DFT results

[HSE06] MgScPd4Sn2 intermetallic (R-3m), V(Sn)⁰, 32-atom cell: density of states within about 0.4 eV of the Fermi level = 0.341 states/eV per atom
[optPBE-vdW] Au2HgGeS4 (I-42m): formation energy = -0.1 eV/atom
[r2SCAN shifted to the HSE06 gap] AgCu2PSe4 (I-42m): refractive index at 589 nm (across c) = 4.08, refractive index at 589 nm (along c) = 4.20
[r2SCAN+U] calcium lanthanum manganese oxide (CaLa2MnO6) (R-3): mean spins with what they induce (Mn) = 3 μB
[r²SCAN] lanthanum aluminum germanide (La2Al2Ge3) (C2/m): interband ε2 (3 eV) = 19, interband ε2 (5 eV) = 9.6
[r²SCAN] tantalum chromium boride (Ta4Cr5B8) (I4/m), no spin: volume = 10 Å³/atom
[r2SCAN+rVV10] platinum gallium tantalum telluride (PtGaTaTe5) (P-3): density = 7.96 g/cm³, energy above competing phases = 125 meV/atom, cohesive energy = 4.05 eV/atom, states at Fermi level = 0.31 per eV per atom
[r²SCAN] vanadium chromium boride (VCrB) (Cmcm): formation energy = -0.5 eV/atom
[r2SCAN+rVV10] C6H6FeN3O2S (P-1): volume = 11 Å³/atom; vs observed: volume = 11.46 Å³/atom (273 K, diffraction)
[GGA-PBEsol] Mg4La2PtAg (Amm2): formation energy = -0.4 eV/atom
[r²SCAN] strontium niobium oxide (Sr5Nb4O15) (P-3c1), at 300 K: frequency below which heat is carried (50%) = 54 cm-1, frequency below which heat is carried (90%) = 221 cm-1
[r2SCAN+rVV10 with HSE06 band edges] P63/m Si3N4 (10-10)/P42/mnm CoF2 (100) heterostructure: valence offset (film less substrate) = -0.11 eV, conduction offset (film less substrate) = 0.72 eV
[r2SCAN+rVV10] Sn2(SO4)F2·H2O (P21/c): elastic constant (C11) = 57.2 GPa, elastic constant (C12) = 9.3 GPa, elastic constant (C13) = 17.4 GPa, elastic constant (C22) = 40.9 GPa, elastic constant (C23) = 11.2 GPa, elastic constant (C33) = 69.9 GPa
[r2SCAN+rVV10] indium aluminum nitride (InAl2N3) (Cmc21): net magnetic moment = 0.0 μB/atom
[MACE-MPA-0 (machine-learned potential)] Mn2Fe3Ga3 intermetallic (Pmmm): bulk modulus = 122 GPa
[r²SCAN] titanium copper carbide (Ti8CuC4) (C2/m): formation energy = -0.6 eV/atom